## CuTiF₆ (copper(II) hexafluorotitanate) (No. 2)
r²SCAN results
electron density of states mass: 18 m_e
effective density of conduction states at 300 K: 1.9e+21 per cm³
distance to the next conduction band of its spin: 1.44 eV
hole mass: 19 m_e
hole density of states mass: 13 m_e
effective density of valence states at 300 K: 1.2e+21 per cm³

## BaNiPdSb₂ (No. 119)
r²SCAN results
mean Bader basin volume (Ba): 26.4 Å³
mean Bader basin volume (Ni): 16.7 Å³
mean Bader basin volume (Pd): 21.4 Å³
mean Bader basin volume (Sb): 27.8 Å³

## Ca₂Pt₃Si (No. 166)
r²SCAN results
electrons per atom (filled shells, Pt 5d): 9.2
band centre from the Fermi level (filled shells, Pt 5d): -3.76 eV
electrons per atom (filled shells, Si 3p): 3.2
band centre from the Fermi level (filled shells, Si 3p): -4.14 eV

## Ga₅NSr₆ (No. 167)
r²SCAN results
states at the Fermi level per eV per atom of its element (Sr 4d): 0.61
states at the Fermi level per eV per atom of its element (Ga 4s): 0.015
states at the Fermi level per eV per atom of its element (Ga 4p): 0.56
states at the Fermi level per eV per atom of its element (N 2p): 0.075

## SnZr₂ (010) (No. 62)
r²SCAN results
surface energy: 1.6 J/m2

## TaVO5 (P-1)
GGA-PBEsol results
volume: 11 Å³/atom
experiment: TaVO5 (Pnma): volume 16.19 Å³/atom (diffraction)

## TiCu4 (I4/m), (100) surface, 8.7 Å film
r²SCAN results
work function: 4.6 eV

## CoCrO₄ (cobalt chromate) (No. 63)
r²SCAN+U results
thermal pressure at 300 K (a): 2.7 MPa/K
thermal pressure at 300 K (b): 1.9 MPa/K
thermal pressure at 300 K (c): 2.2 MPa/K

## Cr₂MgSe₄ (No. 227)
r²SCAN and HSE06 results
static dielectric constant: 10

## CaRb₂Sb₂Yb (No. 115)
HSE06 results
computed least direct gap: 1.97 eV
computed band gap with spin-orbit coupling: 1.37 eV
computed least direct gap with spin-orbit coupling: 1.39 eV

## ordered GeSe₀.₇₅S₀.₂₅ (No. 31)
r²SCAN results
computed least direct gap slope with log volume: 5.04 eV
hydrostatic bulk modulus: 27.4 GPa

## La₂MgO₆Si (No. 148), -3.6% (0001) biaxial strain, out-of-plane dimension fixed
HSE06 results
remark: doubtful
hole mass (harmonic mean over directions): 1.702 m_e

## ordered Mg₀.₂₅Cd₀.₂₅Zn₀.₅O (No. 119)
GGA-PBEsol results
lowest optical phonon at the zone centre (negative if imaginary): 114.5 cm⁻¹
mean electronic relative permittivity: 5.153
long-wavelength refractive index (mean over directions): 2.270
birefringence (extraordinary less ordinary index): -0.038

## As₄NiPd₃Ti₂Zr (No. 6)
r²SCAN results
electrons per atom (filled shells, Zr 4d): 3.2
band centre from the Fermi level (filled shells, Zr 4d): -3.04 eV
electrons per atom (filled shells, Ti 3d): 2.9
band centre from the Fermi level (filled shells, Ti 3d): -2.21 eV
electrons per atom (filled shells, Ni 3d): 8.9
band centre from the Fermi level (filled shells, Ni 3d): -2.07 eV

## N₄Nb₂TaV (No. 25)
PET-OMAD-S+D3(BJ) (machine-learned potential) results
volume: 10 Å³/atom

## ordered ZnGeAs₁.₅P₀.₅ (No. 5)
r²SCAN results
remark: signs depend on the cell's orientation
ions' part of the Pockels coefficient (r61): -0.70 pm/V
ions' part of the Pockels coefficient (r12): -0.66 pm/V
ions' part of the Pockels coefficient (r43): 0.60 pm/V
ions' part of the Pockels coefficient (r32): 0.61 pm/V
ions' part of the Pockels coefficient (r41): 0.39 pm/V
ions' part of the Pockels coefficient (r63): 0.38 pm/V

## CaHgSn (P63mc)
r²SCAN results
absorption of a small sphere in water (400 to 700 nm): 9.5 μm²/μm³
absorption of a small sphere in water (700 to 1350 nm): 2.4 μm²/μm³

## Co₂CrNPd (No. 123)
r²SCAN results
lattice constant a: 3.795 Å
density: 8.506 g/cm³
mean distance to the nearest neighbour: 2.069 Å

## Ti6P2O (C2/m)
PBEsol+DMFT results
computed band gap: 0.0 eV

## La₃O₆Y (No. 206), O vacancy defect
DD-RSH-CAM results
remark: further charges may be stable
transition level above valence band (+2/+1): 3.82 eV
transition level below conduction band (+2/+1): 2.05 eV
transition level above valence band (+1/0): 4.90 eV
transition level below conduction band (+1/0): 0.97 eV

## LaP₂Pt₂ (No. 139)
r²SCAN results
permittivity at 633 nm (ε1): 6.3
permittivity at 633 nm (ε2): 17

## Nb₀.₆₈Ti₀.₃₂O₂.₃₄ glass
r²SCAN+rVV10 results
remark: a learned potential made the glass
mean Born charge (Nb): 6.49 e
mean Born charge (O): -2.61 e
mean Born charge (Ti): 5.34 e

## Ge₄MnSr₂Zn₃ (No. 115)
r²SCAN results
formation energy: -0.4 eV/atom

## ordered Sr₀.₂₅Ca₀.₇₅Al₂ (0001) (No. 160), terminated by a half-occupied layer of Al, with Sr beneath
r²SCAN results
work function: 2.4 eV